Computed values

Q: What does isotropic Eliashberg theory in PBEsol give for low-temperature covellite (copper(II) sulfide)?
A: The superconducting Tc within the isotropic approximation to Eliashberg theory is 0.0 K.
In experiments on CuS (Cmcm), the superconducting temperature is 1.6 K.

Q: What does r2SCAN meta-GGA give for Ca2GaAlO5 in Ima2 (at 600 K)?
A: The lattice thermal conductivity κL in the a direction is 3.2 W/(m K), the lattice thermal conductivity along the b axis is 3.0 W/(m K) and the lattice thermal conductivity along [001] is 3.3 W/(m K).

Q: What does r2SCAN+U give for LaV(PO4)2 in C2/m?
A: The energy above hull (E_hull) is 44 meV atom⁻¹ and the mass density is 4.09 g/cm3.

Q: What does r2SCAN+rVV10 with HSE06 band edges give for an orthorhombic YGe3(001)/cubic SrF2(111) Schottky contact (remark: this method failed a lab check: a barrier's change between two metals on one substrate)?
A: The ΦBn is 3.14 eV and the ΦBp is 5.93 eV.

Task: estimate the r2SCAN+rVV10 result for Rb3Pm3ZrS8 in R-3m.
Answer: average electron effective mass 0.69 m_0

Q: What does r2SCAN+rVV10 give for C6H4Cl4GaNSTe in P-1?
A: The size of the Ga NMR quadrupolar coupling CQ is 4.98 MHz, the max. NQR freq. (Ga) is 2.84 MHz, the main component Vzz of the EFG tensor at Te is 57.8 ×10²¹ V/m², the electric field gradient asymmetry η at the tellurium nucleus is 0.81, the main component Vzz of the EFG tensor at S is 9.73 ×10²¹ V/m² and the electric field gradient asymmetry η at the sulfur nucleus is 0.08.

Q: What does r2SCAN+rVV10 give for La2SnS4 in I-42d?
A: The formation enthalpy is -1.9 eV per atom.

Q: What does r2SCAN meta-GGA give for Mn3RhAl4 in P2/m?
A: The main component Vzz of the EFG tensor at Rh is -3.80 ×10²¹ V/m² and the electric field gradient asymmetry η at the rhodium nucleus is 0.93.

Q: What does r2SCAN+rVV10 give for I41md NbP(001) on I4/mmm Pt2Si(101)?
A: The shortest distance across the interface is 2.71 Å.

Task: estimate the vdW-DF3-opt2 result for NaAgCdSnS4 in I-4 (on the lattice of NaAgZnSnS4).
Answer: calculated smallest direct gap 0.922 eV

Q: What does r2SCAN meta-GGA give for TaNiRhIr in Pmmm?
A: The ρλ figure of merit along the worst transport axis is 21.7 ×10⁻¹⁶ Ω m² and the spin polarization P of the electric current is -30 %.

Task: estimate the HISS result for AlSn2GeC3N in Pm.
Answer: highest zone-center phonon frequency of the computed cell 776.7 cm⁻¹ and E_mix (ref. AlSn3C3N and AlGe3C3N, both Pm) 5.202 meV atom⁻¹

Q: What does r2SCAN + spin-orbit coupling give for V4Co5As5 in I-4?
A: The SOC-induced valence-band spin splitting is 0.00 meV and the SOC-induced conduction-band spin splitting is 0.00 meV.

Task: estimate the r2SCAN meta-GGA result for CeAgAu in P-6m2.
Answer: calculated band gap 0.0 eV

Q: What does r2SCAN meta-GGA give for Pu2Ir3Al in R-3m?
A: The Pu-projected spin moment magnitude from a calculation with spin-orbit coupling is 4.20 Bohr magnetons.

Task: estimate the r2SCAN meta-GGA result for Mg6RhBi2 in P-62m.
Answer: average Bader charge of Mg 1.47 e, average Bader charge of Rh -4.31 e and average Bader charge of Bi -2.27 e